By experiment, one obtains for Cd2Se2C3H10N2 (Cmc21, Z = 4, powder, X-ray diffraction) a cell volume of 961.3 Å³. By experiment, one obtains for V2H (β1, tetragonal, I41/amd, 24 atoms per cell) a cell volume of 238.4 Å³. By experiment, one obtains for NaBeSb (P63/mmc, 6 atoms per cell, diffraction) a cell volume of 138.6 Å³. Measurements on PbTiO3 (tetragonal, P4mm, Z = 1, 298 K) yield a cell volume of 63.31 Å³. Measurements on Ta5Si3 (tetragonal, I4/mcm, 32 atoms per cell) yield a cell volume of 491 Å³. Measurements on HgH5C6Br2N2 (P-1, Z = 2, 100 K, diffraction) yield a cell volume of 438.7 Å³. Measurements on PtP2 (pyrite, Pa-3, Z = 4) yield a cell volume of 184.8 Å³. Measurements on LaTiO3 (orthorhombic perovskite, GdFeO3-type, Pnma, Z = 4, 293 K, Pbnm setting, high-resolution neutron powder diffraction) yield a cell volume of 250.4 Å³. By experiment, one obtains for Ba3ZnTa2O9 (perovskite, hexagonal cell, P-3m1, Z = 1, ceramic, sintered 1350 C, 120 h) a cell volume of 205.6 Å³. Measurements on K2LiBO3 (C2, 28 atoms per cell, diffraction) yield a cell volume of 382.4 Å³. By experiment, one obtains for BaAgSb (P63/mmc, 6 atoms per cell, diffraction) a cell volume of 185.9 Å³. Measurements on CoSn (B35 (PtTl type), P6/mmm, Z = 3, X-ray diffraction) yield a cell volume of 102.8 Å³. By experiment, one obtains for Cu2O (cubic, Pn-3m, 6 atoms per cell) a cell volume of 77.8 Å³. Measurements on LiNH2 (tetragonal, I-4, Z = 8) yield a cell volume of 259.9 Å³. By experiment, one obtains for C8H4N2O (P-1, 30 atoms per cell, 100 K, diffraction) a cell volume of 335.8 Å³. Measurements on BaBi2O6 (P-31m, Z = 1, powder, diffraction) yield a cell volume of 155.8 Å³. Measurements on Ba7Sc6Al2O19 (P63/mmc, Z = 2, diffraction) yield a cell volume of 1029 Å³. By experiment, one obtains for TbZn (Pm-3m, Z = 1, diffraction) a cell volume of 45.35 Å³. By experiment, one obtains for NH9MoC5O2Cl5 (P21, Z = 2, 100 K, diffraction) a cell volume of 606.2 Å³. By experiment, one obtains for AlH6ClO4 (C2/c, 48 atoms per cell, 296 K, diffraction) a cell volume of 494.5 Å³. By experiment, one obtains for SiO2 (C2/m, 72 atoms per cell, diffraction) a cell volume of 1322 Å³. Measurements on LiY3GeS7 (hexagonal, P63, 24 atoms per cell) yield a cell volume of 478.4 Å³. Measurements on Rb2AgSbS4 (P21/c, Z = 4, diffraction) yield a cell volume of 924 Å³. Measurements on Fe2H4O2F5 (Imma, Z = 4, diffraction) yield a cell volume of 539.1 Å³. Measurements on TiCu4 (Pnma, Z = 4) yield a cell volume of 254 Å³. Measurements on UCu2Si2 (ThCr2Si2 type, I4/mmm, Z = 2) yield a cell volume of 157.9 Å³. Measurements on Ho2Ti2O7 (Fd-3m, Z = 8, powder X-ray diffraction) yield a cell volume of 1032 Å³. By experiment, one obtains for B12C3 (boron carbide type, R-3m, hexagonal axes, Z = 3) a cell volume of 328.9 Å³. By experiment, one obtains for C10H9BrO2 (P-1, 44 atoms per cell, 123 K, diffraction) a cell volume of 456.2 Å³. By experiment, one obtains for Tl2TeMo2P2O14 (Pbcn, 84 atoms per cell, diffraction) a cell volume of 1259 Å³. Measurements on SrLi2Ta2O7 (I4/mmm, 24 atoms per cell, diffraction) yield a cell volume of 284 Å³. Measurements on YbPd3 (Pm-3m, 4 atoms per cell, diffraction) yield a cell volume of 65.65 Å³.